| Compound | Symmetry | observed | Method | Remark | Result |
|---|---|---|---|---|---|
| InTaO₄ | I4₁/a | InTaO4 (P2/c): highest zone-centre phonon 829 cm⁻¹ (powder, Raman scattering) | PBEsol | without LO-TO splitting | highest zone-center phonon frequency 774 cm-1 |
| Zn3TeSe2 | Cc | - | r2SCAN+rVV10 and r2SCAN | - | elastic constant (C11) 107 GPa; elastic constant (C12) 43.5 GPa; elastic constant (C13) 35.9 GPa; elastic constant (C22) 106 GPa; elastic constant (C23) 36.2 GPa; elastic constant (C33) 113 GPa |
| Cu₆TeSe₆ | R3̄m | - | HSE06 | - | volume 21 Å³/atom |
| MgCd₂As₂ | I4₁/acd | - | r2SCAN | - | volume 25 Å³/atom |